Calculated properties

According to SevenNet-0 (machine-learned potential), Zn₂SSe in No. 156 (+1.6% biaxial strain in the (0001) plane) (remark: without LO-TO splitting) has a highest zone-center phonon of 257 cm⁻¹.
At the r2SCAN+rVV10 level, IrSi₃As₃ in No. 8 (remark: without LO-TO splitting) shows a highest zone-center phonon of 476 cm⁻¹.
According to r2SCAN+D4, Sc₃AsO₆ in No. 147 (remark: without LO-TO splitting) has a highest zone-center phonon of 785 cm⁻¹.
Experimentally, Al4C3 (R-3m) at ambient pressure has a highest zone-centre phonon of 864.4 cm⁻¹ (powder, Raman). According to PET-OMAD-S (machine-learned potential), rhombohedral tetraaluminium tricarbide in No. 166 (at 20 GPa) (remark: without LO-TO splitting) has a highest zone-center phonon of 950 cm⁻¹.
At the MACE-MPA-0 (machine-learned potential) level, RuNiSi₄ in No. 123 (remark: doubtful: it relaxed to a cell whose proportions differ from the given one's by over 8%; without LO-TO splitting) shows a highest zone-center phonon of 394 cm⁻¹.
According to r2SCAN meta-GGA, PbCl2 in Fm-3m (remark: without LO-TO splitting) has a highest zone-center phonon of 178 cm⁻¹.
According to r2SCAN+rVV10, BeBrCl in No. 65 (remark: without LO-TO splitting) has a highest zone-center phonon of 645 cm⁻¹.
In experiments on C (Fd-3m), the highest zone-centre phonon is 1332 cm⁻¹ (diamond, single crystal, Raman). According to DFT (PBEsol), C in Fd-3m (remark: without LO-TO splitting) has a highest zone-center phonon of 1306 cm⁻¹.
Experimentally, PtO2 (P-3m1) has a highest zone-centre phonon of 560 cm⁻¹ (α, Eg, highest of Raman-active modes only, Raman scattering). According to PBE+D3(BJ), CdI2-type platinic oxide (remark: without LO-TO splitting) has a highest zone-center phonon of 559 cm⁻¹.
When TiNiSn (F-43m) is measured, the highest zone-centre phonon is 255 cm⁻¹ (Raman spectroscopy). At the PW91 level, half-Heusler TiNiSn in F-43m (remark: without LO-TO splitting) shows a highest zone-center phonon of 243 cm⁻¹.
In experiments on NiS (R3m), the highest zone-centre phonon is 370 cm⁻¹ (Raman). At the DFT (PBEsol) level, nickel sulphide in No. 131 (remark: without LO-TO splitting) shows a highest zone-center phonon of 421 cm⁻¹.
At the DFT-LDA level, TiNiSi in F-43m (remark: without LO-TO splitting) shows a highest zone-center phonon of 352 cm⁻¹.
At the PET-OMAD-S (machine-learned potential) level, pyrite-type palladium diantimonide (remark: without LO-TO splitting) shows a highest zone-center phonon of 193 cm⁻¹.
At the DFT (PBEsol) level, In₂ScN₃ in No. 164 (remark: without LO-TO splitting) shows a highest zone-center phonon of 586 cm⁻¹.
In experiments on unstrained CdO (rocksalt, Fm-3m), the highest zone-centre phonon is 262 cm⁻¹ (infrared measurements). According to SevenNet-0 (machine-learned potential), B1 cadmium monoxide (+1.5% biaxial strain in the (111) plane) (remark: without LO-TO splitting) has a highest zone-center phonon of 231 cm⁻¹.
According to r2SCAN meta-GGA, lithium hexafluorotantalate in No. 148 (remark: without LO-TO splitting) has a highest zone-center phonon of 700 cm⁻¹.
At the r2SCAN meta-GGA level, calcium metastannate in No. 63 (remark: without LO-TO splitting) shows a highest zone-center phonon of 694 cm⁻¹.
Experiment gives K2Si4O9 (P-1) a highest zone-centre phonon of 1154 cm⁻¹ (powder, micro-Raman). According to r2SCAN+rVV10, K2Si4O9 in P63/m (remark: without LO-TO splitting) has a highest zone-center phonon of 1209 cm⁻¹.
Measurements on SiO2 (P42/mnm) find a highest zone-centre phonon of 966.2 cm⁻¹ (Raman). At the DFT (PBEsol) level, stishovite (silicon(IV) oxide) (remark: without LO-TO splitting) shows a highest zone-center phonon of 927 cm⁻¹.
According to DFT (PBE), Al₂NP in No. 115 (+0.8% biaxial strain in the (110) plane) (remark: without LO-TO splitting) has a highest zone-center phonon of 500 cm⁻¹.
According to DFT (PBEsol), GaAlAs₂ in No. 156 (at 2 GPa) (remark: without LO-TO splitting) has a highest zone-center phonon of 366 cm⁻¹.
According to r2SCAN meta-GGA, Bi₂ScAlO₆ in No. 146 (remark: without LO-TO splitting) has a highest zone-center phonon of 714 cm⁻¹.
At the DFT-LDA level, Rb₂UZrO₆ in No. 225 (remark: without LO-TO splitting) shows a highest zone-center phonon of 821 cm⁻¹.
At the r2SCAN meta-GGA level, TiSnO₄ in No. 30 (remark: without LO-TO splitting) shows a highest zone-center phonon of 795 cm⁻¹.
According to PET-OMAD-S (machine-learned potential), AgLi in No. 141 (on the lattice of AgAl) (remark: without LO-TO splitting) has a highest zone-center phonon of 346 cm⁻¹.
At the r2SCAN+rVV10 level, Ba₃WO₅Cl₂ in No. 44 (remark: without LO-TO splitting) shows a highest zone-center phonon of 791 cm⁻¹.
According to DFT (PBEsol), SnGeSi4 in I-4m2 (+4.5% biaxial strain in the (001) plane) (remark: without LO-TO splitting) has a highest zone-center phonon of 415 cm⁻¹.
According to DFT-LDA, NaYSe₂ in No. 166 (remark: without LO-TO splitting) has a highest zone-center phonon of 221 cm⁻¹.
According to Stillinger-Weber (force field), HgZn₂Te₃ in No. 119 (remark: without LO-TO splitting) has a highest zone-center phonon of 270 cm⁻¹.
According to SevenNet-0 (machine-learned potential), ScYAl₂O₆ in No. 164 (remark: without LO-TO splitting) has a highest zone-center phonon of 807 cm⁻¹.
As measured, CuAlO2 (rhombohedral delafossite, R-3m) has a highest zone-centre phonon of 767.2 cm⁻¹ (Raman spectroscopy). According to DFT (PBEsol), 2H-copper aluminum dioxide in No. 194 (remark: without LO-TO splitting) has a highest zone-center phonon of 834 cm⁻¹.
At the r2SCAN+rVV10 level, RbPb2AsBr2 in P-6m2 (remark: without LO-TO splitting) shows a highest zone-center phonon of 150 cm⁻¹.